DFT results

We ran GGA-PBEsol on Co1 Cu1 Ti1 W1 (Pmmm) and found that its cell volume per atom is 13 A^3/atom. In experiments on TiCu (P4/nmm), the volume is 14.22 Å³/atom (diffraction). When γ-TiCu (P4/nmm) is calculated with GGA-PBEsol, the cell volume per atom is 14 A^3/atom. We ran r²SCAN on Al3B3As4Sb2 (P3m1) and found that its cell volume per atom is 20 A^3/atom. We ran r²SCAN+rVV10 on Cd2GaAlSb2Te2 (Pm) and found that its cell volume per atom is 31 A^3/atom. We ran r²SCAN on Fe1 Ga2 Ni3 (P-3m1) and found that its cell volume per atom is 12 A^3/atom. When Mg1 O4 Zn3 (Cmmm) is calculated with rigid-ion Morse (force field), the cell volume per atom is 9 A^3/atom. We ran GGA-PBEsol on In1 Pd5 Zr4 (P4/mmm) and found that its cell volume per atom is 18 A^3/atom. When SrMg2O3 (Cmc21) is calculated with r²SCAN, the cell volume per atom is 14 A^3/atom. When Ag2SiTeSe2 (Cmc21) is calculated with GGA-PBEsol, the cell volume per atom is 26 A^3/atom. When Ca2 Mg1 N1 P1 (P4/mmm) is calculated with WC, the cell volume per atom is 18 A^3/atom. When Ga2Ti5N3 (R-3m) is calculated with r²SCAN, the cell volume per atom is 12 A^3/atom. When Ba3Ag2Zn9 (Immm) is calculated with r²SCAN, the cell volume per atom is 23 A^3/atom.